First-principles data

According to r²SCAN+U+rVV10, monoclinic RbSrMnCl₅ (C2/c) has an energy of formation of -2.19 eV/atom. At the r²SCAN level, orthorhombic Ba₂MgBi₂ (Cmc2₁) shows an energy of formation of -1.02 eV/atom. According to r²SCAN, VMn4Ga3 (P4/mmm) has an energy of formation of -0.22 eV/atom. According to r²SCAN, hexagonal TiNiGa (P6̄2m) has an energy of formation of -0.59 eV/atom. At the r²SCAN level, tetragonal Pd₉Zn₂In (P4/mmm) shows an energy of formation of -0.36 eV/atom. At the LDA level, orthorhombic CoCuO₄ (Cmmm) (remark: doubtful: it includes the strain energy of another functional's geometry) shows an energy of formation of -0.99 eV/atom. At the r²SCAN level, a configurationally random alloy of InNb₀.₁Ta₀.₉O₄ (P2/c) shows an energy of formation of -2.62 eV/atom. At the r²SCAN level, tetragonal Y₂FePt₄Si₃ (P4̄m2) shows an energy of formation of -1.07 eV/atom. According to r²SCAN, HfTi2GaC (P4/mmm) has an energy of formation of -0.65 eV/atom. At the r²SCAN level, monoclinic NiSn₆Bi (C2/m) shows an energy of formation of 0.09 eV/atom. According to SevenNet-0 (machine-learned potential), rhombohedral PbOsF₆ (R3̄m) has an energy of formation of -1.89 eV/atom. At the vdW-DF3-opt2 level, orthorhombic Rb₂CuVS₄ (Fddd) shows an energy of formation of -1.10 eV/atom. According to GGA-PBEsol, tetragonal CdPbP₂ (I4̄2d) has an energy of formation of 0.10 eV/atom. At the r²SCAN+rVV10 level, monoclinic Pb₆PoSe₅ (C2/m) shows an energy of formation of -0.59 eV/atom. According to r²SCAN, tetragonal VGa (P4/mmm) (no spin) has an energy of formation of -0.26 eV/atom. According to MS-PBEl, hexagonal Sc₂HfZn₆ (P6/mmm) (remark: doubtful: it includes the strain energy of another functional's geometry) has an energy of formation of -0.34 eV/atom. At the SCAN+rVV10 level, tetragonal Mg₄RhAg (P4/mmm) shows an energy of formation of -0.36 eV/atom. According to r²SCAN+rVV10, tetragonal CsPbI₂Cl (P4/mmm) has an energy of formation of -1.35 eV/atom. At the r²SCAN level, tetragonal Nb₃Ga (P4/mmm) shows an energy of formation of -0.15 eV/atom. At the r²SCAN level, orthorhombic Pb₃Ge₅ (Amm2) shows an energy of formation of 0.22 eV/atom. When LiCl (Fm-3m) is measured, the formation enthalpy is -408.3 kJ/mol (at 298 K). According to LDA, B1 LiCl has an energy of formation of -2.04 eV/atom. According to r²SCAN+rVV10, orthorhombic ordered Cs₀.₅Rb₀.₅Mg₀.₅Cd₀.₅Sb (Pmm2) (1 + 1 superlattice) has an energy of formation of -0.62 eV/atom. At the r²SCAN+U level, Cu2MgO4 (Fd-3m) shows an energy of formation of -1.26 eV/atom. At the r²SCAN+rVV10 level, hexagonal RbK₂Bi (P6̄m2) shows an energy of formation of -0.50 eV/atom.